[HSE06] orthorhombic ZnThN2 (zinc thorium nitride) [Cmc21, No. 36]: theoretical energy gap = 2.26 eV
[PBE+D3(BJ)] antifluorite Li2S [Fm-3m, No. 225]: lowest optical-branch frequency at the BZ center (negative for an imaginary mode) = 359.9 cm^-1
[r2SCAN] rhombohedral Y-Rh-Au compound Y3RhAu [R3, No. 146]: rms Fermi velocity = 1.28 10⁵ m/s
[PBEsol] rhombohedral ordered Ga0.5Al0.5As [R-3m, No. 166]: Debye temperature derived from elastic moduli = 255.2 K
[r²SCAN+rVV10] tetragonal Cs2SnI4Br2 [I4/mmm, No. 139]: theoretical energy gap = 0.46 eV [experiment: Cs2SnI4Br2 (alloy, Fm-3m): band gap = 1.4 eV (film, from diffuse reflectance spectra)]
[r2SCAN] TcMnP [Pnma]: magnetic moment = 0.00 Bohr magnetons per atom
[r2SCAN] hexagonal Ra-Pt compound Ra2Pt [P63mc, No. 186]: V/N = 49.4 Å^3/atom
[PBE] Ir9In5B4 [P-62m]: V/N = 15.9 Å^3/atom
[vdW-DF-C09] LaScO3 [P-6m2]: reciprocal of the direction-averaged inverse hole effective mass = 1.473 m_e, shear modulus (VRH average) = 35.14 GPa, modulus of elasticity (Hill average) = 95.66 GPa, c11 = 151.6 GPa, c12 = 106.2 GPa
[r²SCAN+U] rhombohedral YFe(BO3)2 [R32, No. 155]: formation energy per atom = -2.80 eV per atom
[r²SCAN+rVV10] B11C58N11 [Pm]: exfoliation energy per unit area = 22.3 meV/Å²
[r²SCAN+rVV10] Fr4SnPo2Se [C2/c]: formation energy per atom = -0.94 eV per atom
[a symmetry test for piezoelectricity] CaNH [Pnma]: magnitude of the longitudinal piezoelectric coefficient d33 along c = 0.0 pC/N, maximum thickness-extensional electromechanical coupling k_t² = 0.0 %, maximum longitudinal piezoelectric strain coefficient = 0.0 pC/N, e33,max = 0.00 C/m2, max. clamped-film piezoelectric constant e31,f = 0.00 C/m2, maximum longitudinal piezoelectric voltage coefficient = 0 mV m/N
[r²SCAN+rVV10] monoclinic TiWO2(PO4)2 [Pc, No. 7]: formation energy per atom = -2.61 eV per atom
[AMSET (r²SCAN's bands fitted to HSE06's, with spin-orbit coupling)] monoclinic NaSbS2, temperature: 300, bands: hse06, carriers: holes, doping: 19: S (AMSET, p = 10¹⁹ cm⁻³, T = 300 K) = 189 μV/K, AMSET power factor S²σ at optimal hole doping at 300 K = 4.8 μW/(cm K²), dimensionless figure of merit at 300 K, optimized over hole concentration, for an assumed phonon thermal conductivity = 0.12
[r2SCAN] YRu2Ge2 [I4/mmm]: V/N = 17.6 Å^3/atom [experiment: volume = 17.56 Å³/atom (diffraction)]
[r2SCAN] monoclinic CsGeF3 [P21/m, No. 11]: magnetic moment = 0.00 Bohr magnetons per atom
[PBE] orthorhombic Mn-Co-Ni compound Mn2Co3Ni3 [Pmm2, No. 25], +6.75% shear deformation between [100] and [001]: theoretical energy gap = 0.00 eV
[LDA] tetragonal Li2HgCl4 (lithium mercury chloride) [I-42m, No. 121]: e33,max = 0.41 C/m2, maximum longitudinal piezoelectric strain coefficient = 22.7 pC/N, maximum longitudinal piezoelectric voltage coefficient = 325.1 mV m/N, largest shear piezoelectric strain constant = 53.3 pC/N, hydrostatic piezoelectric coefficient dh = 0.0 pC/N, maximum thickness-extensional electromechanical coupling k_t² = 8.9 %
[r2SCAN] orthorhombic NaBF4 [Pnma, No. 62]: density = 2.72 g/cm3, cohesive energy = 4.96 eV per atom [experiment: NaBF4 (orthorhombic, Cmcm): density = 2.47 g/cm³ (293 K)]
[PBEsol on HSE06 bands with spin–orbit coupling] tetragonal B3N2P [I-4m2, No. 119], (100) biaxial strain, ε = -2% (remark: doubtful): 300 K hole mobility μp, avg. over crystal directions = 274.5 cm²/(V s), mobility of holes along the normal to the strained plane at T = 300 K = 12.54 cm²/(V s)
[r²SCAN+rVV10, from the optical spectrum] 1T-NiTe2 [P-3m1]: plasma frequency of the conduction electrons = 4.98 eV
[r2SCAN] hexagonal KZnP (potassium zinc phosphide) [P-6m2, No. 187]: magnetic moment = 0.00 Bohr magnetons per atom
[PBEsol] orthorhombic ordered Si0.5Ge0.25Sn0.25 [Fmm2, No. 42], uniaxial strain ∥ [010]: -1%: polycrystalline transverse sound velocity = 2.795 km s⁻¹, Debye temperature derived from elastic moduli = 317.0 K